Ge2Sn3 (space group R3m), +4.5% biaxial strain in the (0001) plane, other dimensions held / LC-ωPBE / theoretical min. direct gap: 2.971 eV / strain energy: 62.25 meV/atom / average of the two in-plane principal stresses (tension taken as positive): 7.146 GPa
Cd5STe4 (space group Imm2) / SCAN+rVV10 / theoretical min. direct gap: 0.801 eV
MgZn3S4 (space group P3m1) / HSE06 hybrid DFT / theoretical min. direct gap: 3.473 eV; vs observed: Zn0.75Mg0.25S (alloy, P63mc): band gap 3.95 eV (film, 300 K, optical transmission)
SnGeSi6 (space group Pm) / HSE06 hybrid DFT / theoretical min. direct gap: 0.653 eV
InN (space group F-43m) / HSE12s / theoretical min. direct gap: 0.698 eV; vs observed: band gap 0.61 eV (zincblende, direct)
K4Na2SbBi (space group P-6m2), uniaxial [1-100] strain of -3.6%, laterally clamped / HSE06 hybrid DFT / theoretical min. direct gap: 0.596 eV / strain energy: 4.866 meV/atom / uniaxial tensile stress (negative in compression): -1.317 GPa
YBiO2I2 (space group P4mm), under biaxial strain of +1% in the (001) plane / HLE17 / theoretical min. direct gap: 2.663 eV
Ga3AlP2Sb2 (space group Cmm2), uniaxial [001] strain of +4.5% / B3LYP / theoretical min. direct gap: 0.933 eV / strain energy: 13.06 meV/atom / uniaxial tensile stress (negative in compression): 3.732 GPa